## titanium gold nickel boride Ti$_{2}$Au$_{4}$Ni$_{2}$B in I4/mmm
PBEsol results
enthalpy of formation: -0.06 eV/atom

## Am6MoO12 in R-3
r2SCAN results
enthalpy of formation: -3.08 eV/atom

## potassium scandium neptunium sulfide K$_{2}$Sc$_{2}$NpS$_{6}$ in C2/m
r2SCAN+rVV10 results
enthalpy of formation: -2.00 eV/atom

## molybdenum oxide MoO$_{3}$ in Pc
r2SCAN+rVV10 results
enthalpy of formation: -2.08 eV/atom
lab value: MoO3 (Pnma): formation enthalpy = -1.931 eV/atom (298 K, Kubaschewski thermochemical tables)

## strontium calcium tin oxide SrCaSnO$_{4}$ in Cmcm
PBEsol results
enthalpy of formation: -2.47 eV/atom

## Al$_{5}$SiS$_{4}$ in I4/m
rMS-RPBEl results
remark: doubtful: it includes the strain energy of another functional's geometry
enthalpy of formation: -0.37 eV/atom

## PrOs intermetallic in Pnma
r2SCAN results
enthalpy of formation: -0.07 eV/atom

## Th$_{5}$Sn$_{2}$As$_{4}$N$_{4}$ in R-3m
r2SCAN+rVV10 results
enthalpy of formation: -1.51 eV/atom

## ScZn$_{2}$SbO$_{6}$ in R3
RPA@r2SCAN results
remark: doubtful: it includes the strain energy of another functional's geometry
enthalpy of formation: -2.24 eV/atom

## Ni3Si in P63/mmc
r2SCAN results
enthalpy of formation: -0.41 eV/atom
lab value: Ni3Si (Pm-3m): formation enthalpy = -149 kJ/mol (298 K)

## calcium tantalum oxide Ca$_{2}$TaO$_{4}$ in I4/mmm
RPA@r2SCAN results
enthalpy of formation: -2.96 eV/atom

## Ba2Pd3InGa4 in P-4m2
r2SCAN results
enthalpy of formation: -0.63 eV/atom

## cobalt germanide Co$_{7}$Ge in Pmm2
r2SCAN results
enthalpy of formation: 0.03 eV/atom

## Rb$_{2}$H$_{2}$S in C2/c
WC results
enthalpy of formation: -0.63 eV/atom

## Cs2TeCl2Br4 in I4/mmm
r2SCAN results
enthalpy of formation: -1.42 eV/atom

## lead zirconium titanium oxide PbZr$_{2}$TiO$_{8}$ in I-42m
r2SCAN results
enthalpy of formation: -2.88 eV/atom